Within DFT (r2SCAN), NbOsSb (space group F-43m) is found to have a volume of 19.9 Å³/atom.
Li2Cr2TiS6 (space group C2/m) was studied in DFT (r2SCAN), where its volume equals 17.2 Å³/atom.
NdAl2Ge2 (space group P-3m1) was studied in DFT (r2SCAN), where its volume equals 21.7 Å³/atom. In the lab, it shows a volume of 21.57 Å³/atom (diffraction).
CaGa2P2 (space group R-3m) was studied in DFT (r2SCAN), where its volume equals 21.0 Å³/atom.
Within hybrid DFT (HSE06), CdSnSb2 (space group I-42d) (+1.2% biaxial strain in the (100) plane) is found to have a volume of 35.2 Å³/atom.
In2AlGaSe4 (space group I-42m) was studied in r²SCAN+SOC, where its volume equals 25.7 Å³/atom.
Within r²SCAN+D3(BJ), TiPt2S3Se3 (space group P3m1) (-4.5% biaxial strain in the (0001) plane) is found to have a volume of 19.9 Å³/atom.
Within hybrid DFT (HSE06), Ti3Zn2CuGa6 (space group C2/m) is found to have a volume of 14.8 Å³/atom.
K3CuO2 (space group Pnnm) was studied in r²SCAN+U, where its volume equals 20.3 Å³/atom.
Ag2Te3 (space group Fdd2) was studied in r²SCAN+rVV10, where its volume equals 26.4 Å³/atom.
La3FeBi (space group R3m) was studied in PET-OMat-S (machine-learned potential), where its volume equals 29.8 Å³/atom.
Within DFT (r2SCAN), HgBiSbF8 (space group Cm) is found to have a volume of 15.9 Å³/atom.